With MACE-MPA-0 (machine-learned potential), we obtain for C15 Co2Nb a V/N of 13 Å³/atom. Experiment gives it a volume of 12.95 Å³/atom (diffraction).
With r²SCAN, we obtain for Ga17Al12 (I-43m) a real part ε1 of the complex permittivity for 633 nm light of -60 and a dielectric loss factor ε″ at 633 nm wavelength of 21.
Calculations on orthorhombic ordered TiW0.5Mo0.5SSe3 (Pmm2) with rVV10 yield a wavenumber of the lowest-lying optical phonon at the Brillouin zone centre (negative if imaginary) of 20.02 cm-1.
Calculations on orthorhombic Na2CsP (Pmmn) with HSE yield a V/N of 32 Å³/atom.